Calculated properties

[GGA-PBEsol] GaAs2 (Pa-3, cubic): lowest Γ-point phonon frequency excluding acoustic modes (imaginary reported as negative) = 59.39 cm^-1, mean linear expansion coefficient α at 300 K = 12.20 ppm/K, Grüneisen parameter at 300 K = 1.304, Cp(300 K) = 73.62 J/(mol K), standard entropy at 298.15 K = 115.98 J/(mol K)
[PET-OMAD-S (machine-learned potential)] MoAl (Fd-3m, cubic): lowest Γ-point phonon frequency excluding acoustic modes (imaginary reported as negative) = 191.8 cm^-1, mean linear expansion coefficient α at 300 K = 8.166 ppm/K, Grüneisen parameter at 300 K = 1.845, Cp(300 K) = 45.20 J/(mol K), standard entropy at 298.15 K = 51.94 J/(mol K)
[PET-OMAD-S (machine-learned potential)] CuGa3P2Se2 (P-4m2): lowest Γ-point phonon frequency excluding acoustic modes (imaginary reported as negative) = 62.54 cm^-1, mean linear expansion coefficient α at 300 K = 6.740 ppm/K, Grüneisen parameter at 300 K = 0.814, Cp(300 K) = 183.28 J/(mol K), standard entropy at 298.15 K = 252.56 J/(mol K)
[PET-OMAD-S (machine-learned potential)] NiAl5 (C2/m, monoclinic): lowest Γ-point phonon frequency excluding acoustic modes (imaginary reported as negative) = 109.3 cm^-1, mean linear expansion coefficient α at 300 K = 21.59 ppm/K, Grüneisen parameter at 300 K = 2.704, Cp(300 K) = 142.14 J/(mol K), standard entropy at 298.15 K = 166.08 J/(mol K)
[GGA-PBEsol] Al3NP2 (Imm2, orthorhombic): lowest Γ-point phonon frequency excluding acoustic modes (imaginary reported as negative) = 137.0 cm^-1, mean linear expansion coefficient α at 300 K = 3.809 ppm/K, Grüneisen parameter at 300 K = 0.639, Cp(300 K) = 116.46 J/(mol K), standard entropy at 298.15 K = 108.42 J/(mol K)
[PET-OMAD-S (machine-learned potential)] ordered In0.5Ga0.5P0.75Sb0.25 (Cmm2, orthorhombic): lowest Γ-point phonon frequency excluding acoustic modes (imaginary reported as negative) = 52.32 cm^-1, mean linear expansion coefficient α at 300 K = 4.972 ppm/K, Grüneisen parameter at 300 K = 0.604, Cp(300 K) = 45.90 J/(mol K), standard entropy at 298.15 K = 66.76 J/(mol K)
[r2SCAN meta-GGA] Sc3InO (Pm-3m, cubic): lowest Γ-point phonon frequency excluding acoustic modes (imaginary reported as negative) = 152.7 cm^-1, mean linear expansion coefficient α at 300 K = 11.26 ppm/K, Grüneisen parameter at 300 K = 1.651, Cp(300 K) = 115.95 J/(mol K), standard entropy at 298.15 K = 138.75 J/(mol K)
[GGA-PBEsol] Ca2AuAg (P4/mmm): lowest Γ-point phonon frequency excluding acoustic modes (imaginary reported as negative) = 31.71 cm^-1, mean linear expansion coefficient α at 300 K = 21.61 ppm/K, Grüneisen parameter at 300 K = 1.847, Cp(300 K) = 102.32 J/(mol K), standard entropy at 298.15 K = 184.12 J/(mol K)
[PET-OMAD-S (machine-learned potential)] Ti3NbN4 (Pm-3m, cubic): lowest Γ-point phonon frequency excluding acoustic modes (imaginary reported as negative) = 111.9 cm^-1, mean linear expansion coefficient α at 300 K = 13.37 ppm/K, Grüneisen parameter at 300 K = 3.380, Cp(300 K) = 157.36 J/(mol K), standard entropy at 298.15 K = 152.56 J/(mol K)
[GGA-PBEsol] CaMg3 (Fm-3m, cubic): lowest Γ-point phonon frequency excluding acoustic modes (imaginary reported as negative) = 166.1 cm^-1, mean linear expansion coefficient α at 300 K = 24.98 ppm/K, Grüneisen parameter at 300 K = 1.515, Cp(300 K) = 99.40 J/(mol K), standard entropy at 298.15 K = 138.12 J/(mol K)
[GGA-PBEsol] Ta2NbRu (Fm-3m, cubic): lowest Γ-point phonon frequency excluding acoustic modes (imaginary reported as negative) = 159.0 cm^-1, mean linear expansion coefficient α at 300 K = 5.991 ppm/K, Grüneisen parameter at 300 K = 1.760, Cp(300 K) = 96.80 J/(mol K), standard entropy at 298.15 K = 131.08 J/(mol K)
[GGA-PBEsol] ZrNiCuAl (F-43m, cubic): lowest Γ-point phonon frequency excluding acoustic modes (imaginary reported as negative) = 121.7 cm^-1, mean linear expansion coefficient α at 300 K = 11.26 ppm/K, Grüneisen parameter at 300 K = 1.894, Cp(300 K) = 96.08 J/(mol K), standard entropy at 298.15 K = 131.12 J/(mol K)
[GGA-PBEsol] Cu3AsSe4 (P-43m, cubic): lowest Γ-point phonon frequency excluding acoustic modes (imaginary reported as negative) = 63.01 cm^-1, mean linear expansion coefficient α at 300 K = 7.762 ppm/K, Grüneisen parameter at 300 K = 0.900, Cp(300 K) = 193.84 J/(mol K), standard entropy at 298.15 K = 308.96 J/(mol K) [experiment: Cu3AsSe4 (I-42m): standard entropy 325 J/(mol K) (298 K, EMF)]
[r2SCAN meta-GGA] ordered Sc0.25In0.25Al0.5N (I-4, tetragonal): lowest Γ-point phonon frequency excluding acoustic modes (imaginary reported as negative) = 193.2 cm^-1, mean linear expansion coefficient α at 300 K = 3.159 ppm/K, Grüneisen parameter at 300 K = 0.729, Cp(300 K) = 34.20 J/(mol K), standard entropy at 298.15 K = 28.76 J/(mol K)
[r2SCAN meta-GGA] WPd2 (Immm, orthorhombic): lowest Γ-point phonon frequency excluding acoustic modes (imaginary reported as negative) = 116.0 cm^-1, mean linear expansion coefficient α at 300 K = 9.274 ppm/K, Grüneisen parameter at 300 K = 2.711, Cp(300 K) = 74.07 J/(mol K), standard entropy at 298.15 K = 104.94 J/(mol K)
[GGA-PBEsol] In4P2AsSb (P-4m2): lowest Γ-point phonon frequency excluding acoustic modes (imaginary reported as negative) = 38.48 cm^-1, mean linear expansion coefficient α at 300 K = 4.974 ppm/K, Grüneisen parameter at 300 K = 0.612, Cp(300 K) = 187.60 J/(mol K), standard entropy at 298.15 K = 297.60 J/(mol K)
[r2SCAN meta-GGA] CdAlSbS (R3m): lowest Γ-point phonon frequency excluding acoustic modes (imaginary reported as negative) = 49.04 cm^-1, mean linear expansion coefficient α at 300 K = 6.535 ppm/K, linear thermal expansivity normal to the c-axis at 300 K = 6.989 ppm/K, CTE ∥ c at 300 K = 5.627 ppm/K, Grüneisen parameter at 300 K = 0.786, Cp(300 K) = 91.84 J/(mol K)
[GGA-PBEsol] HfGeTe (P4/nmm, tetragonal): lowest Γ-point phonon frequency excluding acoustic modes (imaginary reported as negative) = 77.38 cm^-1, mean linear expansion coefficient α at 300 K = 10.13 ppm/K, Grüneisen parameter at 300 K = 1.659, Cp(300 K) = 73.44 J/(mol K), standard entropy at 298.15 K = 109.65 J/(mol K)
[r2SCAN meta-GGA] In5P4As (Imm2): lowest Γ-point phonon frequency excluding acoustic modes (imaginary reported as negative) = 52.13 cm^-1, mean linear expansion coefficient α at 300 K = 4.447 ppm/K, Grüneisen parameter at 300 K = 0.612, Cp(300 K) = 228.7 J/(mol K), standard entropy at 298.15 K = 332.9 J/(mol K)
[GGA-PBEsol] WB2 (R-3m): lowest Γ-point phonon frequency excluding acoustic modes (imaginary reported as negative) = 412.9 cm^-1, mean linear expansion coefficient α at 300 K = 3.979 ppm/K, linear thermal expansivity normal to the c-axis at 300 K = 4.091 ppm/K, CTE ∥ c at 300 K = 3.753 ppm/K, Grüneisen parameter at 300 K = 1.364, Cp(300 K) = 48.12 J/(mol K) [experiment: WB2 (P63/mmc): linear thermal expansion coefficient 3.6 10⁻⁶/K (in the basal plane, 300 K, high-temperature X-ray powder diffraction), linear thermal expansion coefficient 4.2 10⁻⁶/K (along c, 300 K, high-temperature X-ray powder diffraction)]
[r2SCAN meta-GGA] CuCNTe (R3m, rhombohedral): lowest Γ-point phonon frequency excluding acoustic modes (imaginary reported as negative) = 117.2 cm^-1, linear thermal expansivity normal to the c-axis at 300 K = 20.83 ppm/K, Grüneisen parameter at 300 K = 0.786, Cp(300 K) = 83.48 J/(mol K), standard entropy at 298.15 K = 125.64 J/(mol K)
[r2SCAN meta-GGA] MgIn2GeN4 (I-42m, tetragonal): lowest Γ-point phonon frequency excluding acoustic modes (imaginary reported as negative) = 142.7 cm^-1, mean linear expansion coefficient α at 300 K = 3.932 ppm/K, Grüneisen parameter at 300 K = 0.788, Cp(300 K) = 147.12 J/(mol K), standard entropy at 298.15 K = 146.88 J/(mol K)
[GGA-PBEsol] Pt (P63/mmc): lowest Γ-point phonon frequency excluding acoustic modes (imaginary reported as negative) = 25.01 cm^-1, mean linear expansion coefficient α at 300 K = 8.814 ppm/K, Grüneisen parameter at 300 K = 2.717, Cp(300 K) = 25.93 J/(mol K), standard entropy at 298.15 K = 42.06 J/(mol K) [experiment: Pt (Fm-3m): Grüneisen parameter 2.54 (derived from expansion, compressibility and heat capacity), heat capacity 26.1 J/(mol K) (at STP), standard entropy 41.6 J/(mol K) (298.15 K, evaluated compilation); Pt (face-centered cubic, Fm-3m): linear thermal expansion coefficient 9 10⁻⁶/K]
[PET-OMAD-S (machine-learned potential)] Pb3SeTe2 (P-3m1): lowest Γ-point phonon frequency excluding acoustic modes (imaginary reported as negative) = 42.62 cm^-1, mean linear expansion coefficient α at 300 K = 18.95 ppm/K, linear thermal expansivity normal to the c-axis at 300 K = -3.097 ppm/K, CTE ∥ c at 300 K = 63.05 ppm/K, Grüneisen parameter at 300 K = 1.877, Cp(300 K) = 152.82 J/(mol K)